Computed values

crystal, space group, system, theory, result, experimental value
antiperovskite Y3TlC, -, -, r2SCAN, ΔE_f -0.63 eV per atom, -
trigonal ordered In0.125Ga0.875As, No. 156, -, PBE0@PBE, theoretical minimum vertical band gap 1.638 eV, -
antifluorite sodium selenide, -, +0.5% biaxial strain in the (111) plane, GW (G0W0 from PBE), theoretical minimum vertical band gap 3.519 eV, -
chalcopyrite ZnGeAs2, I-42d, -, HSE06, theoretical E_g 1.04 eV, band gap 1.15 eV